Computed values

Within DFT (PBEsol), Li2ScO2F [P-3m1] is found to have a formation energy of -3.02 eV/atom.

CsLiS [R-3m] was studied in r2SCAN meta-GGA, where its formation energy equals -1.20 eV/atom.

Within r2SCAN meta-GGA, LiSc3Pa3S8 [R-3m] is found to have a formation energy of -1.95 eV/atom.

Within r2SCAN meta-GGA, a random alloy of Ga1.5Co0.5O3 [C2/m] is found to have a formation energy of -1.85 eV/atom.

Within r2SCAN meta-GGA, wurtzite zinc(II) selenide [P63mc] is found to have a formation energy of -0.85 eV/atom. As measured, ZnSe (F-43m) has a formation enthalpy of -38 kcal/mol (298 K).

copper cadmium germanium sulfide [Aem2] was studied in WC (remark: doubtful: it includes the strain energy of another functional's geometry), where its formation energy equals -0.43 eV/atom.

Within r2SCAN meta-GGA, RbAlP [P-3m1] is found to have a formation energy of -0.42 eV/atom.

Within PET-OMat-S (machine-learned potential), Sr7MgSi4 [P-43m] is found to have a formation energy of -0.29 eV/atom.

Sc2Zn15Al2 [R-3m] was studied in r2SCAN meta-GGA, where its formation energy equals -0.21 eV/atom.

D019 Co3Pt [P63/mmc] was studied in r2SCAN meta-GGA, where its formation energy equals -0.12 eV/atom.

Within r2SCAN meta-GGA, Na2Ge(OH)6 [P-3] is found to have a formation energy of -1.43 eV/atom.

germanium [Fm-3m] (no spin) was studied in r2SCAN meta-GGA, where its formation energy equals 0.58 eV/atom.

calcium borohydride borate [Cmc21] was studied in r2SCAN meta-GGA, where its formation energy equals -1.09 eV/atom.

CH6N2O3 [Pbcn] was studied in r2SCAN+rVV10, where its formation energy equals -0.58 eV/atom.

Within r2SCAN meta-GGA, Au2Al2Se3Te [C2] is found to have a formation energy of -0.52 eV/atom.

Within r2SCAN meta-GGA, Eu6RuO12 [R-3] is found to have a formation energy of -2.74 eV/atom.

Within r2SCAN meta-GGA, NdS [Fm-3m] is found to have a formation energy of -2.31 eV/atom. As measured, NdS (Fm-3m) has a formation enthalpy of -108 kcal/mol (298 K).

K2UO2I4 [C2/m] was studied in r2SCAN+rVV10, where its formation energy equals -1.92 eV/atom.

InCrFBr2 [P4/mmm] was studied in r2SCAN meta-GGA, where its formation energy equals -1.47 eV/atom.

Sc4PdNi3 [R-3m] was studied in r2SCAN meta-GGA, where its formation energy equals -0.59 eV/atom.

YFe4Sb12 [Im-3] was studied in r2SCAN meta-GGA, where its formation energy equals -0.08 eV/atom.

Sr2ScO3F [P4/nmm] was studied in DFT-LDA (remark: doubtful: it includes the strain energy of another functional's geometry), where its formation energy equals -3.64 eV/atom.

ZrNbCN [P4/mmm] was studied in r2SCAN meta-GGA, where its formation energy equals -1.29 eV/atom.

Within DFT (PBE), CsCl-type ScPd is found to have a formation energy of -0.90 eV/atom. Experiment gives it a formation enthalpy of -178 kJ/mol, or -0.925 eV per atom (by direct synthesis calorimetry).